First-principles data

crystal  space group  system  theory  remark  result  experimental value
tricobalt phosphide  Cmcm, no. 63  -  r2SCAN meta-GGA  -  maximum magnetic moment on an individual atom 1.71 μ_B; μ$_{0M}$ 0.73 T; absolute spin polarisation at the Fermi level 24 %; min(E$_{non}$-FM) − E$_{FM}$ 19.8 meV per magnetic atom  -
AlCu$_2$Li  Fm-3m, no. 225  -  DFT-LDA  -  volume per atom 11.9 Å³/atom  -
Zr4RhAs  I422  -  linear response in PBEsol  -  λ$_{ep}$ 0.53  -
Ac2Pd2Hg  Cmmm  -  r2SCAN+rVV10  -  magnetic moment per atom 0.00 μ_B/atom  -
KH  Fm-3m  -  GW (G0W0 from PBE)  -  calculated min. direct gap 6.110 eV  -
pre-perovskite PbTiO3  I4/m  -  r2SCAN meta-GGA  -  volume per atom 14.7 Å³/atom  volume 14.65 Å³/atom (293 K, diffraction)
Fe$_2$NiPt$_2$  I4mm, no. 107  in the unit cell of Fe$_2$Co$_2$Ni  GGA-PBEsol  -  N(E) within ~0.2 eV of E$_F$ 1.059 states/eV per atom; spin polarization near the Fermi level 2.64 %; maximum site-projected spin moment 1.967 μ_B  -
α-dipotassium tetrabromozincate  -  -  HSE06 hybrid DFT  -  calculated minimum direct energy gap 4.88 eV  -
B$_4$GdNi  Cmmm, no. 65  -  r2SCAN meta-GGA  the magnetic order is undecided  maximum magnetic moment on an individual atom 6.94 μ_B; μ$_{0M}$ 0.00 T; absolute spin polarisation at the Fermi level 0.0 %; min(E$_{non}$-FM) − E$_{FM}$ -3 meV per magnetic atom  -
BeCa$_2$N$_4$Y$_2$  I4/mmm, no. 139  start: r²SCAN  G0W0 from r2SCAN  -  G0W0-corrected r2SCAN minimum direct band gap 1.81 eV; energy difference between the lowest direct and fundamental quasiparticle gaps (G₀W₀, r²SCAN starting point) 0.00 eV  -
Lu2ZrO5  C2/m  -  r2SCAN meta-GGA  -  D$_{calc}$ 8.33 g cm⁻³; E$_{hull}$ (compound itself excluded from the hull) 155 meV per atom; energy of cohesion 7.24 eV atom⁻¹  -
AgMo$_3$  Pm-3m, no. 221  -  r2SCAN meta-GGA  -  electron-phonon resistivity at 300 K 12.1 μΩ cm  -
Cs$_3$HI$_2$  P4/mmm, no. 123  -  HSE06@PBE  -  calculated min. direct gap 3.929 eV  -
W2S3Se  P-6m2  P-6m2 order with 20% unlike pairs  BLYP  -  calculated min. direct gap 1.162 eV  -
Al$_2$ZnZr  P4/mmm, no. 123  -  r2SCAN meta-GGA  -  D$_{calc}$ 5.23 g cm⁻³; E$_{hull}$ (compound itself excluded from the hull) -15 meV per atom; energy of cohesion 4.10 eV atom⁻¹; DOS at E$_F$ 0.23 per eV per atom  -
CdHgSeTe  P3m1  -  DFT-LDA  -  c$_{44}$ 10.06 GPa; ν (Hill average) 0.396; polycrystalline longitudinal elastic wave velocity v$_l$ 3.171 km/s; polycrystalline transverse sound velocity 1.316 km/s; Debye temperature from elastic constants 141.6 K  -
CdGe$_2$Li$_2$Si  R3m, no. 160  (11-20) surface, film 8.7 angstroms in thickness  GGA-PBE  doubtful  work function φ 3.65 eV  -
Ge$_2$Si$_3$Sn  P3m1, no. 156  (11-20) surface, 4.0 Å film with H-terminated surfaces  HSE06@PBE  -  calculated bandgap energy 2.72 eV  -
Na3SrBiO5  P-1  -  r2SCAN meta-GGA  -  D$_{calc}$ 5.18 g cm⁻³; E$_{hull}$ (compound itself excluded from the hull) 10 meV per atom; energy of cohesion 3.96 eV atom⁻¹  -
AsMn$_2$PoRb  I4mm, no. 107  double counting: following, kelvin: 600  PBEsol+DMFT at 600 K  -  magnetic-ion contribution to the states at the poorer edge of the DMFT gap (0 if there is no gap or a wide band sets it) 0.0 %  -
MgPdHg2Bi2  F222  -  GGA-PBE  -  formation enthalpy -0.15 eV atom⁻¹  -
cadmium(II) telluride  -  6 GPa  GGA-PBEsol  -  calculated min. direct gap 0.975 eV  CdTe (cubic, F-43m) at ambient pressure: band gap 1.45 eV
Ir$_2$O$_6$Pr  P-31m, no. 162  -  GGA-PBE  -  D$_{calc}$ 8.34 g cm⁻³; E$_{hull}$ (compound itself excluded from the hull) 17 meV per atom  -
CuNaSn$_4$Te$_5$  I-4, no. 82  -  r2SCAN meta-GGA  -  D$_{calc}$ 5.94 g cm⁻³; E$_{hull}$ (compound itself excluded from the hull) 39 meV per atom; energy of cohesion 2.99 eV atom⁻¹  -